Ba2SnBi in P4/mmm / DFT (PBEsol) / average volume per atom 36 Å3/atom
HfTaAl4 in F-43m / r2SCAN meta-GGA / average volume per atom 16 Å3/atom
TaFeCoBe in F-43m / r2SCAN meta-GGA / average volume per atom 11 Å3/atom
Li2ZnCl4 in P-42m / SG4 / average volume per atom 23 Å3/atom; vs experiment: Li2ZnCl4 (Fd-3m): volume 19.77 Å³/atom (diffraction)
Cs2Bi2USe6 in C2/m / r2SCAN+rVV10 / average volume per atom 36 Å3/atom
BaMgZnIn2 in I-4m2 / r2SCAN meta-GGA / average volume per atom 28 Å3/atom
Ti2W3SbAs9 in C2/m / r2SCAN meta-GGA / average volume per atom 18 Å3/atom
BiTlF6 in R-3, under biaxial strain of -1.2% in the (10-10) plane / r2SCAN meta-GGA / average volume per atom 17 Å3/atom
AgZnInSe3 in C2221 / r2SCAN+rVV10 / average volume per atom 26 Å3/atom
Ba3Au2Bi2 in C2/m / r2SCAN+rVV10 / average volume per atom 35 Å3/atom
Ag3WO3F3 in R3 / r2SCAN meta-GGA / average volume per atom 14 Å3/atom
Ba2Ag4In3Ga in P-4m2 / MACE-MPA-0 (machine-learned potential) / average volume per atom 27 Å3/atom
ScHf3N2 in P-3m1 / r2SCAN meta-GGA / average volume per atom 16 Å3/atom
ZnS in P42/mnm / Stillinger-Weber (force field) / average volume per atom 22 Å3/atom; vs experiment: ZnS (P63mc): volume 19.81 Å³/atom (diffraction)
LaRh3SnB in Cmcm / r2SCAN meta-GGA / average volume per atom 19 Å3/atom
Cs2PtHg in P-3m1 / r2SCAN meta-GGA / average volume per atom 41 Å3/atom